Computed values

When Ag1 Au1 Cl4 Zn1 [I-4, no. 82] is calculated with HISS, the calculated energy gap is 3.44 eV. We ran sX-LDA on Be5 Cd3 S4 Se4 [P3m1, no. 156] (external pressure of 16 GPa) and found that its calculated energy gap is 0.93 eV. We ran DD-RSH-CAM on C4H10N2S4 [P21/c] (+4.5% shear strain between [010] and [001]) and found that its calculated energy gap is 2.51 eV. We ran HSE on struvite-type TlMgAsO<sub>4</sub>·6H<sub>2</sub>O and found that its calculated energy gap is 6.04 eV. When Ag5 F8 La1 [I-4m2, no. 119] is calculated with HSE, the calculated energy gap is 2.67 eV. When Ag2 Nb1 Ta3 W2 [Pmm2, no. 25] (external pressure of 12 GPa) is calculated with rVV10, the calculated energy gap is 0.00 eV. We ran r2SCAN+SOC on TiSi2-type RuAl<sub>2</sub> (under biaxial strain of -1% in the (100) plane) and found that its calculated energy gap is 0.24 eV. When unstrained RuAl2 (Fddd) is measured, the band gap is 0.3 eV (polycrystal, 95% dense, Arrhenius fit of resistivity above 500 K). We ran DSH on Ca1 Cl4 Sr1 [P4/mmm, no. 123] and found that its calculated energy gap is 7.98 eV.